Computed values

| compound | symmetry | system | method | result | lab value |
|---|---|---|---|---|---|
| Sn4S2SeTe | Cm | - | PBEsol | energy of formation -0.40 eV/atom | - |
| rhombohedral Ga6InAs7 | R3m | -2.4% equibiaxial strain in (0001), other strain components zero | HSE06 | theoretical smallest direct gap 1.163 eV | - |
| B20 AlPt | - | Cu atom occupying an Al lattice site (CuAl), sublattice concentration 1/16 | r²SCAN | lattice constant a 4.875 Å; mean distance from the doped site to its 7 nearest neighbours 2.657 Å; change in volume per atom -0.168 % | - |
| cubic IrSbTe | P2_13 | - | r2SCAN shifted to the HSE06 gap | refractive index at long wavelengths 4.05; electronic permittivity 16.4; refractive index at 589 nm 5.02; onset of direct absorption at 1 per μm 1.63 eV; theoretical onset above band gap 0.37 eV; onset of direct absorption at 10 per μm 2.00 eV | - |
| monoclinic ZnCu2SiSSe3 | Cm | ordered Cm structure with 67% unlike-atom pairs | HSE06 | volume 20.6 Å³/atom | - |
| orthorhombic GaNd3O6 | Cmc2_1 | - | r²SCAN | electron Frohlich coupling 1.88; electron polaron binding 121 meV; electron polaron mass 0.70 m_e; hole Frohlich coupling 4.61; hole polaron binding 309 meV; mean longitudinal polar phonon 63 meV | - |
| monoclinic C10H8N2S2 | P2_1/c | - | r2SCAN+D3(BJ)-ATM | volume 10.7 Å³/atom | volume = 10.94 Å³/atom (153 K, diffraction) |
| orthorhombic In2ZnAg2S5 | C222_1 | - | r2SCAN+rVV10 | volume 23.2 Å³/atom | - |
| monoclinic ordered WS1.5Te0.5 | Cm | 2D slab, 2L | rVV10 | cleavage energy 0.52 J/m2 | - |
| AgPdSbS3 | P212121 | - | r²SCAN | field gradient Vzz (Ag) -4.56 ×10²¹ V/m²; field gradient's asymmetry (Ag) 0.88; field gradient Vzz (Sb) -28.0 ×10²¹ V/m²; field gradient's asymmetry (Sb) 0.45; quadrupole coupling size (Sb) 368 MHz; highest NQR line (Sb) 107 MHz | - |
| monoclinic Y4CN | C2/m | spin-orbit: if heavy | r²SCAN | phonon-limited resistivity at 300 K along the best direction in r2SCAN, with any correction for spin-orbit coupling 31.45 μΩ cm; ratio of the highest to the lowest resistivity by direction in r2SCAN, with any correction for spin-orbit coupling 4.26; phonon-limited resistivity at 77 K by Ziman's formula in r2SCAN, with any correction for spin-orbit coupling 4.94 μΩ cm; rise of the phonon-limited resistivity with temperature at 300 K 0.399 % per K; Drude lifetime of the electrons at 300 K in r2SCAN, with any correction for spin-orbit coupling 14.9 fs; plasma energy in r2SCAN, with any correction for spin-orbit coupling 2.78 eV | - |
| tetragonal NbTlK2O4 | I-42m | - | PBEsol | energy of formation -1.99 eV/atom | - |